Computed values

SrCaCuO3 in C2/m | r²SCAN | averaged Sr self-IFC 139 N/m | averaged Ca self-IFC 122 N/m | averaged Cu self-IFC 245 N/m | averaged O self-IFC 140 N/m
rhombohedral CuBr3 in R-3m | r²SCAN | lowest zone-center optical phonon frequency (negative if imaginary) 24.42 cm-1
monoclinic MnInTiTe3 in P2_1/m | HSE06 | calculated E_gap 0.79 eV
monoclinic Sr3CaHf4O12 in Pm, point defect Fe_{Hf}, 2c position, (x, y, z) = (0.49, 0.25, 0.97) | r²SCAN with HSE06 band edges | (+1/0) charge transition level above the VBM 1.81 eV | (+1/0) charge transition level below the CBM 4.10 eV
tetragonal ordered Mg0.5Cd0.5S in I4_1/amd | r²SCAN | average phonon frequency of the Mg atoms 201 cm-1 | average phonon frequency of the Cd atoms 97 cm-1 | average phonon frequency of the S atoms 211 cm-1
monoclinic CaCo3O(PO4)3 in P2_1/m | r²SCAN+U | mean Bader charge on calcium atoms 1.69 e | mean Bader charge on cobalt atoms 1.83 e | mean Bader charge on phosphorus atoms 3.88 e | mean Bader charge on oxygen atoms -1.45 e
rhombohedral Bi3AsTe6 in R3m | r²SCAN with spin–orbit coupling (remark: The undoped crystal's own electrons and holes change the coefficient by 10 μV/K or more up to 10¹⁹ per cm³ at 300 K, up to 10²⁰ at 600 K and up to 10²⁰ at 900 K, and the second set's often at heavier doping and lower temperature too. Those values, of which some even have their sign reversed, hang on the gap, and on giving electrons and holes the same relaxation time. r2SCAN usually makes a gap too narrow. HSE06 gives these bands a gap of 0.07 eV) | intrinsic Seebeck coefficient at 300 K 54 μV/K
monoclinic C8H10N2O2 in P2_1 | r²SCAN+rVV10 | H–N nearest-neighbor distance 1.02 Å | C–H nearest-neighbor distance 1.08 Å | C–O nearest-neighbor distance 1.24 Å
tetragonal Ba2RuO5 in P4/mmm | r²SCAN | 5p-projected electron count per Ba site in the occupied bands 5.9 | occupied Ba 5p band centre relative to EF -11.38 eV | 4d-projected electron count per Ru site in the occupied bands 5.4 | occupied Ru 4d band centre relative to EF -4.93 eV | 2p-projected electron count per O site in the occupied bands 5.0 | occupied O 2p band centre relative to EF -2.57 eV
Sc6Ga2N in Fm-3m | OFR2 | density of states within about 0.2 eV of the Fermi energy 0.933 states/eV per atom
orthorhombic Hf7AlC2N2 in Pmm2, (001) in-plane biaxial strain of -1.5% | PBEsol | volume 14.7 Å³/atom
(010) orthorhombic MnFe5Al6 surface in Cmmm, slab thickness = 6.1 Å | r²SCAN (remark: doubtful) | vacuum work function 4.53 eV
Ba3CoO4 in C2/c | r²SCAN+U | Co–O nearest-neighbor distance 1.82 Å | Ba–O nearest-neighbor distance 2.72 Å
GaN, diffusion of interstitial Al, q=+1 | r²SCAN (remark: this method missed its lab check) | migration barrier in the (0 0 1) plane 1.52 eV
trigonal CsNaSeF6 in P312, (0001) in-plane biaxial strain of -2% | PET-MAD-S 1.6 (machine-learned potential) | volume 19.7 Å³/atom
MnSbO4 in Pbcn | r²SCAN+U | bulk/shear modulus ratio 2.34 | longitudinal elastic wave velocity (vl) 6.65 km/s | shear wave velocity 3.47 km/s | Debye velocity 3.88 km/s | characteristic Debye temperature Θ 517 K | κL,min 1.5 W m⁻¹ K⁻¹
Rh (111)/CaO (001) (rock salt type) | r²SCAN+rVV10 (remark: this method failed a lab check: a work of adhesion's change between two substrates) | W_sep 1.17 J m-2 | metal–substrate work of adhesion Wa (not exceeding 2σ_metal) 1.17 J m-2 | Young's contact angle 124 deg
hexagonal YSeF in P-6m2 | r²SCAN+rVV10+SOC | volume 18.1 Å³/atom [expt.: YSeF (Pnma): volume = 21.28 Å³/atom (diffraction)]
tetragonal La2Rh5InB2 in P4/mbm | r²SCAN | EFG tensor eigenvalue Vzz for La 29.0 ×10²¹ V/m² | EFG asymmetry parameter η at the La site 0.20 | absolute value of eQV_zz/h at the lanthanum nucleus 144 MHz | highest La NQR frequency 30.8 MHz | EFG tensor eigenvalue Vzz for In 10.7 ×10²¹ V/m² | EFG asymmetry parameter η at the In site 0.00
tetragonal MgLaNS in P4/mmm | LDA | lowest zone-center optical phonon frequency (negative if imaginary) -346.1 cm-1
monoclinic ScNiP in P2_1/m | r²SCAN | Ni–P nearest-neighbor distance 2.32 Å | Sc–P nearest-neighbor distance 2.57 Å
layered perovskite K2ZnF4 | r²SCAN | mean Bader basin volume V_Bader of K 19.0 Å³ | mean Bader basin volume V_Bader of Zn 8.2 Å³ | mean Bader basin volume V_Bader of F 15.0 Å³
InB3N3P in Amm2, at 2 GPa | HSE06 | density of states within about 0.2 eV of the Fermi energy 0.224 states/eV per atom
cubic Ba4AgSb3O12 in Im-3m, at a temperature of 300 K | r²SCAN | 50% thermal conductivity accumulation frequency at 100 nm grain size 90 cm-1 | 90% thermal conductivity accumulation frequency at 100 nm grain size 305 cm-1